Calculated properties

CeHf7O16 (P-1) / r²SCAN / electron density of states mass 23 m_e / effective density of conduction states at 300 K 2.7e+21 per cm³ / distance to the next conduction band 0.02 eV / hole mass 3.1 m_e / hole density of states mass 5.8 m_e / effective density of valence states at 300 K 3.5e+20 per cm³
Ce₂LaLi₃S₆ (C2/m) / r²SCAN / electron density of states mass 1.1 m_e / effective density of conduction states at 300 K 2.9e+19 per cm³ / distance to the next conduction band of its spin 0.15 eV / distance to the conduction bottom of the other spin 0.13 eV / hole mass 38 m_e / hole density of states mass 14 m_e
EuBaH₂Br₂ (P4mm) / r²SCAN / electron density of states mass 0.57 m_e / effective density of conduction states at 300 K 1.1e+19 per cm³ / distance to the next conduction band of its spin 0.73 eV / distance to the next valence band of its spin 0.00 eV
HgKRbO (Imm2) / r²SCAN+rVV10 / electron density of states mass 2.5 m_e / effective density of conduction states at 300 K 9.8e+19 per cm³ / distance to the next conduction band 2.37 eV / hole mass 1.2 m_e / hole density of states mass 3.2 m_e / effective density of valence states at 300 K 1.5e+20 per cm³
C3H12NNaO8P2 (P-1) / r²SCAN+rVV10 / electron density of states mass 1.5 m_e / effective density of conduction states at 300 K 4.8e+19 per cm³ / distance to the next conduction band 0.41 eV / hole mass 14 m_e / hole density of states mass 10 m_e / effective density of valence states at 300 K 8.3e+20 per cm³
NpLi₂NaCl₆ (R3) / r²SCAN / electron density of states mass 26 m_e / effective density of conduction states at 300 K 3.4e+21 per cm³ / distance to the next conduction band of its spin 0.07 eV / distance to the conduction bottom of the other spin 0.79 eV / hole density of states mass 25 m_e / effective density of valence states at 300 K 3.1e+21 per cm³
thallium gallium telluride (I4/mcm) / r²SCAN+rVV10 / electron density of states mass 0.46 m_e / effective density of conduction states at 300 K 7.9e+18 per cm³ / distance to the next conduction band 0.91 eV / hole mass 0.47 m_e / hole density of states mass 0.78 m_e / effective density of valence states at 300 K 1.7e+19 per cm³; vs experimental value: hole mass = 0.73 m_e (Hall effect analysis)
AgIrNa₂H₆ (P3̄m1) / r²SCAN / electron density of states mass 1.2 m_e / effective density of conduction states at 300 K 3.1e+19 per cm³ / distance to the next conduction band 1.62 eV / hole mass 1.5 m_e / hole density of states mass 2.6 m_e / effective density of valence states at 300 K 1.1e+20 per cm³